DFT results

1. FeTi₅Sb₂ [I4/mcm]: r2SCAN E_form -0.44 eV atom⁻¹
2. GdMgPd [P-62m]: r2SCAN E_form -0.65 eV atom⁻¹
3. HfCoGe [Pnma], +2.4% biaxial strain in the (001) plane, other dimensions held: r2SCAN average in-plane normal stress (+ tensile, − compressive) 8.256 GPa
4. Si20H46N2O2Zn2 [P-1]: HSE06+D3 cell volume per atom 14.2 A^3/atom
5. Ti₂FeO₅ [Cmcm]: r2SCAN+U number of electrons in occupied 3d states per Fe atom 6.1, normalized first moment of the occupied Fe 3d projected density of states about the VBM -3.53 eV, number of electrons in occupied 3d states per Ti atom 1.9, normalized first moment of the occupied Ti 3d projected density of states about the VBM -4.97 eV, number of electrons in occupied 2p states per O atom 5.0, normalized first moment of the occupied O 2p projected density of states about the VBM -4.28 eV
6. Ni₂Te₃O₈ [C2/c], evaluated at temperature T = 300 K: r2SCAN+U a-axis lattice thermal conductivity of a single 100 nm grain 2.6 W/m-K, b-axis lattice thermal conductivity of a single 100 nm grain 2.3 W/m-K, κL along c in a single 100 nm grain 2.9 W/m-K
7. InGaAl4P2Bi4 [Cm]: PBEsol lowest zone-centre optic mode frequency (negative when imaginary) 35.40 cm^-1
8. InPt₂Ba₃ [P2₁/c]: r2SCAN zz component of the In electric-field-gradient tensor in its principal axis system 16.6 ×10²¹ V/m², η of the EFG at In 0.34, size of the In NMR quadrupolar coupling CQ 309 MHz, highest-frequency In NQR line 51.1 MHz
9. BiCa₂Rb₃O₆ [C2/m]: r2SCAN shifted to the HSE06 gap energy at which direct absorption first reaches 1 per micrometre 3.39 eV, calculated E_onset − Eg 0.18 eV, energy at which direct absorption first reaches 10 per micrometre 3.75 eV, direct absorption coefficient at 589 nm 0.00 per μm, theoretical maximum power conversion efficiency of a 0.5 μm thick solar cell from direct absorption 1.7 %
10. CdSe [R3m]: AM05 cell volume per atom 28.6 A^3/atom; vs lab value: CdSe (P63mc): volume 28.05 Å³/atom (diffraction)
11. Ru₃ErSi₂ [Imma], compare: mixture: LDA (remark: 4f levels left out) V0 (LDA) 15.13 A^3/atom, E_f (LDA) -0.677 eV atom⁻¹
12. P6/mmm TaB2(0001) on I-42m Cu2ZnSiTe4(103): r2SCAN+rVV10 (remark: this method failed a lab check: work of separation) work of separation 2.75 J m-2
13. ScKBr₄ [P2₁/c]: HSE06 calculated bandgap energy 4.50 eV
14. Hf2N2Se [P63/mmc], +1.5% biaxial strain in the (0001) plane, other dimensions held: r2SCAN lowest zone-centre optic mode frequency (negative when imaginary) 48.38 cm^-1
15. VNiMg₁₄O₁₆ [P4/mmm]: r2SCAN+U c-axis hole effective mass 29 m0
16. ZnGaInO₄ [P2/m], F-F pair (F_O–F_O), alloy in an ordered configuration: HSE06 binding energy of the complex (p-type limit, EF = Ev, isolated defects minus complex) -0.25 eV, binding energy of the complex (EF = Ev + Eg/2, isolated defects minus complex) -0.25 eV, binding energy of the complex (n-type limit, EF = Ec, isolated defects minus complex) -0.25 eV, binding energy of the complex (neutral pair from neutral constituents, isolated defects minus complex) -0.25 eV
17. Zn₈Nb₃Hf [P3m1]: r2SCAN DOS at the Fermi level (SOC included) 0.49 per eV per atom, cohesive energy with SOC 3.30 eV atom⁻¹
18. Ni₉Ti₂As [P4/mmm]: r2SCAN zz component of the Ti electric-field-gradient tensor in its principal axis system 0.24 ×10²¹ V/m², η of the EFG at Ti 0.00, size of the Ti NMR quadrupolar coupling CQ 1.42 MHz, highest-frequency Ti NQR line 0.305 MHz, zz component of the As electric-field-gradient tensor in its principal axis system 2.94 ×10²¹ V/m², η of the EFG at As 0.00
19. B19 PdTi [Pmma]: AM05 (remark: doubtful: it includes the strain energy of another functional's geometry) E_form -0.55 eV atom⁻¹
20. PbCs₂Br₂At₂ [I4/mmm], pressurized to 1.5 GPa: r2SCAN a 5.802 angstrom, ρ_calc 5.502 g cm⁻³, mean distance to the closest neighbouring atom 3.244 angstrom, mean Br-site bond distance (CN = 2) 2.901 angstrom
21. WAl₂CN₂ [R3m]: r2SCAN smallest eigenvalue of the plasma frequency tensor 1.05 eV, middle principal plasma frequency normalised by the highest 1, solar absorptivity of a planar surface 51 %, plasmonic figure of merit −ε′/ε″ at 555 nm 0.00, optical reflectance for 555 nm light 32 %
22. NO₄SCl [P2₁/c]: r2SCAN+rVV10 minimum nitrogen–oxygen bond distance d_min 1.08 angstrom, minimum sulfur–oxygen bond distance d_min 1.44 angstrom, minimum sulfur–chlorine bond distance d_min 2.12 angstrom
23. Zr₂SrBaO₆ [R3m], pressurized to 5 GPa: PBEsol cell volume per atom 14.0 A^3/atom
24. AlSb(110) covered by PtAl(110): r2SCAN+rVV10 d_min (film–substrate) 2.44 angstrom, interface dipole (ID) 0.467 eV
25. Al₂CdSeTe₃ [P1], -1.5% uniaxial strain parallel to [010]: PBEsol lowest zone-centre optic mode frequency (negative when imaginary) 51.70 cm^-1, average high-frequency dielectric constant 8.024, long-wavelength index of refraction (isotropic average) 2.833
26. TiHf₂GeO₈ [Cmm2]: TASK calculated direct band gap 3.164 eV
27. InK₂As₂ [C2/m]: HSE06 calculated bandgap energy 0.10 eV
28. MgCdZn5O7 [R3m]: LDA calculated bandgap energy 0.54 eV
29. C₁₆H₁₆CuN₂O₅ [P1̄]: r2SCAN+rVV10 shifted to the HSE06 gap n(0) 1.72, optical permittivity ε_opt 2.97, real part of the complex refractive index at 589 nm 1.76, optical anisotropy Δn in the long-wavelength limit 0.227, refractive-index anisotropy at 589 nm 0.252, V-number 28
30. InAs(110) with a CuAlTe₂(110) overlayer: r2SCAN+rVV10 with dielectric-dependent hybrid r2SCAN band edges VBO (CuAlTe₂ relative to InAs) -0.02 eV
31. PuO₂H₂Br [P2₁/m]: HSE06 calculated bandgap energy 3.29 eV
32. K2CdZr3S8 [R3m]: r2SCAN+rVV10 avg. Bader charge (K) 0.85 e, avg. Bader charge (Cd) 1.02 e, avg. Bader charge (Zr) 2.23 e, avg. Bader charge (S) -1.17 e